Computed values

Au1 Ca2 In2 Pd3 (P3m1) / r²SCAN / V/N: 20.9 A^3/atom
Tl4NpO5 (I4/m) / r2SCAN+U / E$_{hull}$: 0.0 meV/atom / theoretical density: 9.70 g/cm³
Mn1 S6 Te2 (C2/m), temp. 600 K / r2SCAN+rVV10 / phononic part of the thermal conductivity: 1.7 W/m·K / phonon thermal conductivity of the isotopically pure crystal: 1.7 W/m·K / polycrystalline lattice thermal conductivity (100 nm grain size): 1.5 W/m·K / lattice thermal diffusivity: 0.96 mm²/s / isochoric heat capacity per unit volume: 1.77 MJ/(m³ K) / C$_{v}$-weighted anharmonic phonon linewidth as % of frequency: 7.7
BaCoGe2 (Cmcm) / r²SCAN (remark: metallic, and in good metals electrons carry most of the heat) / ratio of bulk to shear moduli (K/G): 1.67 / compressional wave velocity: 4.04 km s⁻¹ / transverse speed of sound: 2.33 km s⁻¹ / Debye sound velocity v$_{D}$: 2.58 km s⁻¹ / θ$_{D}$: 273 K / minimum lattice thermal conductivity κ$_{min}$: 0.61 W/m·K
Ba1 C2 O6 Pb1 (C2/c) / r²SCAN / E$_{hull}$: 22 meV/atom / E$_{coh}$: 5.66 eV atom⁻¹ / theoretical density: 5.14 g/cm³ / formation energy E$_{f}$ calculated with spin–orbit coupling (SOC): -1.914 eV atom⁻¹
Au3 Nb1 Se4 (P$\bar{4}$3m) / HSE06 / lowest zone-centre optic mode frequency (negative when imaginary): 32.57 cm⁻¹
Pt1 Te1 (R$\bar{3}$m) / r2SCAN+D3(BJ) / lattice parameter a: 3.962 Å / unit-cell edge length c: 20.12 Å [lab value: a = 3.961, c = 19.815 Å (ZrCl-type rhombohedral, 200 K, hexagonal setting, single crystal x-ray diffraction)]
zinc-blende ZnSe, temperature: 300 / Boltzmann equation in r2SCAN / average lattice thermal conductivity at 300 K (r2SCAN): 19.7 W/m·K / lattice contribution to the thermal conductivity along the least conducting axis at 300 K, calculated by solving the BTE with the r²SCAN functional: 19.69 W/m·K / κ$_{L}$,max/κ$_{L}$,min at 300 K (r2SCAN, BTE): 1.00 / mean fractional phonon linewidth at T = 300 K from r²SCAN Boltzmann transport calculations: 0.96 % / coherence fraction κ$_{C}$/(κ$_{P}$ + κ$_{C}$) at 300 K from r2SCAN BTE calculations: 0.89 % [lab value: thermal conductivity = 19 W/(m K) (sphalerite)]
Ac1 Bi1 Rb2 Se4 (P2/m) / r2SCAN+rVV10 / electron band mass: 0.37 m_e
Na2ZnPt2O6 (C2/m), at 600 K / r²SCAN / phononic part of the thermal conductivity: 3.8 W/m·K / phonon thermal conductivity of the isotopically pure crystal: 3.8 W/m·K / polycrystalline lattice thermal conductivity (100 nm grain size): 3.1 W/m·K / lattice thermal diffusivity: 1.2 mm²/s / isochoric heat capacity per unit volume: 3.22 MJ/(m³ K) / C$_{v}$-weighted anharmonic phonon linewidth as % of frequency: 4.7
TaNiB (Pmmn), (021) surface, no spin / r²SCAN / surface energy γ: 3.42 J m-2
MnPd4 (P-1) / r²SCAN / formation energy: -0.31 eV atom⁻¹
Ti3Ga on H-terminated diamond(110) / r2SCAN with HSE06 band edges (remark: this method failed its lab check) / barrier height Φ$_{Bn}$: 4.89 eV / barrier height Φ$_{Bp}$: 0.40 eV
Cu1 S8 Sc5 (F$\bar{4}$3m) / r²SCAN / V/N: 21.1 A^3/atom
Co1 Fe6 Ni2 Y3 (R$\bar{3}$m) / r²SCAN / formation energy: -0.09 eV atom⁻¹
Ca1 S2 Sr1 (R$\bar{3}$m) / r2SCAN+rVV10 / m*$_{DOS}$ (electrons): 1.0 m_e / effective density of states in the conduction band at 300 K: 2.7e+19 cm⁻³ / gap to the next-higher conduction band: 2.77 eV / effective mass of a hole (m*$_{h}$): 0.91 m_e / valence-band density-of-states effective mass: 1.4 m_e / effective valence band density of states (300 K): 4.1e+19 cm⁻³